DFT results

- Rb2HgRuF6 (Fm-3m): r²SCAN volume 21 A^3/atom
- Ba1 O8 Pd1 V2 (#147), -2% (11-20) biaxial strain: PBEsol volume 14 A^3/atom
- Sr3AgZr4(AsO4)8 (P1): r2SCANh volume 15 A^3/atom
- BeZn2 (P4/mmm): r²SCAN volume 14 A^3/atom
- Cu1 Sb1 Te1 (#109): r²SCAN volume 28 A^3/atom
- Ge2 Ta1 V2 Zr1 (#99): PET-OMat-S (machine-learned potential) volume 16 A^3/atom
- As2 Sn1 Te3 Y6 (#12): r2SCAN+rVV10 volume 28 A^3/atom
- Bi1 Pt2 Sc5 (#140): r²SCAN volume 22 A^3/atom
- ordered Hf<sub>0.75</sub>Ti<sub>0.25</sub>P (#156): r²SCAN volume 17 A^3/atom
- Al1 Bi1 Sn1 (#107): r2SCAN+rVV10 volume 26 A^3/atom
- Bi1 Br6 Y1 (#5): r2SCAN+rVV10 volume 35 A^3/atom
- Al1 In1 Te4 Tl2 (#125): r2SCAN+rVV10 volume 32 A^3/atom
- TiNbMo3 (R3m): PBEsol volume 16 A^3/atom
- AgCd2AlSe4 (Cm), +3% uniaxial strain along [100]: PET-OMat-S (machine-learned potential) volume 28 A^3/atom
- rhodonite (MnSiO3) (P-1): r2SCAN+U volume 12 A^3/atom [experiment: volume 11.60 Å³/atom (diffraction)]
- In1 S3 Y1 (#36): LDA volume 24 A^3/atom
- orthorhombic-I zirconium dioxide: r²SCAN volume 12 A^3/atom [experiment: ZrO2 (P21/c): volume 11.72 Å³/atom (diffraction)]
- ordered Mg<sub>0.8</sub>Zn<sub>0.2</sub>Te (#160): r²SCAN volume 33 A^3/atom
- Co2 Ge1 Mn2 Si1 (#26): r²SCAN volume 12 A^3/atom
- C6H7BrO3 (P1): rVV10 volume 10 A^3/atom
- Be1 Si1 Zr1 (#194): r²SCAN volume 15 A^3/atom
- Ga2Al5InN8 (Pm): PBEsol volume 11 A^3/atom
- Cu1 Mo2 Nb1 (#123): SOGGA volume 15 A^3/atom
- rubidium hexafluorocobaltate(III) (Rb<sub>3</sub>CoF<sub>6</sub>) (#2): r2SCAN+U volume 18 A^3/atom
- At5 B4 Ce4 (#12): r2SCAN+rVV10 volume 32 A^3/atom
- Li1 O4 P1 V1 (#62): r2SCAN+U volume 10 A^3/atom
- TiAl2 (Pmmn): MACE-MPA-0 (machine-learned potential) volume 16 A^3/atom [experiment: TiAl2 (Cmmm): volume 16.09 Å³/atom (diffraction)]
- TiPdNiGa (F-43m): r²SCAN volume 14 A^3/atom
- BaAgF5 (C2/c): r²SCAN volume 15 A^3/atom
- Ca1 H1 Na1 O2 (#63): r2SCAN+rVV10 volume 12 A^3/atom
- Ruddlesden-Popper Sr<sub>3</sub>Fe<sub>2</sub>O<sub>7</sub>: r²SCAN volume 12 A^3/atom [experiment: Sr3Fe2O7 (P4/mmm): volume 12.60 Å³/atom (diffraction)]
- Ir1 Pd2 Pt6 (#12): r²SCAN volume 15 A^3/atom